beta-BaZrF6, +3% biaxial strain parallel to (001), zero out-of-plane strain
functional: evGW@r2SCAN
calculated minimum direct band gap: 11.86 eV

HfCl4 [P2/c], substitutional niobium impurity at the hafnium site (NbHf)
functional: the study of a defect in HSE06 (on r2SCAN+rVV10's structures)
impurity donor depth below the bottom of the conduction band with the HSE06 hybrid functional: 3.11 eV
defect acceptor charge transition level (CTL) relative to E_V from the HSE06 hybrid functional: 3.89 eV
HSE06 energy separation between the deepest defect level and the nearest band edge: 2.09 eV

LiMgAuSn [F-43m], (311) surface plane, outermost layer Mg, subsurface Au and, on the other side, outermost layer Li, subsurface Sn
functional: r2SCAN
mean surface energy γ: 0.54 J/m^2
average of the principal surface stresses (mean of both faces, tension positive): 1.8 N/m

YSc3O6 [Ia-3], ion: Cu, by: interstitial, directions: 1
functional: a search for hops corrected in HSE06 (with a learned potential, which alone relaxed some or all structures)
HSE06-calculated migration energy E_m of Cu_i along the easiest route: 0.919 eV

CaMg2Al6O12 [P-6]
functional: r2SCAN
energy above the ground-state hull: 65 meV atom⁻¹
cohesion energy: 6.13 eV/atom
density: 3.96 g/cm^3

M-fergusonite ErNbO4, conduction electrons
functional: HSE06
thermopower S with 1e+18 carriers/cm³ at 300 K: -663 μV K⁻¹
thermopower S with 1e+19 carriers/cm³ at 300 K: -465 μV K⁻¹
thermopower S with 1e+20 carriers/cm³ at 300 K: -272 μV K⁻¹
thermopower S with 1e+21 carriers/cm³ at 300 K: -114 μV K⁻¹

Pb2PtO4 [P42/mbc], (010) surface plane
functional: r2SCAN
surface energy per unit area: 0.45 J/m^2

rutile NbO2 [P42/mnm], (101) surface plane
functional: r2SCAN
surface energy per unit area: 1.05 J/m^2

Pd13S3 [Fd-3m]
functional: r2SCAN
absorption cross section per unit volume of a small sphere in water from 400 to 700 nm: 17 μm²/μm³
absorption cross section per unit volume of a small sphere in water from 700 to 1350 nm: 5.2 μm²/μm³

Y2Sc2CBr4Cl [C2/m]
functional: r2SCAN+rVV10
magnetic moment on the scandium atom: 0.08 μ_B

Sr2Pt3GaSi4 [P-4m2]
functional: r2SCAN
bulk modulus B: 116 GPa

SrO2 [Immm], at 5 GPa
functional: PBEsol
remark: without LO-TO splitting
top zone-centre optical mode: 914 1/cm
experiment: SrO2 (I4/mmm) at ambient pressure: highest zone-centre phonon = 865 cm⁻¹ (powder, Raman)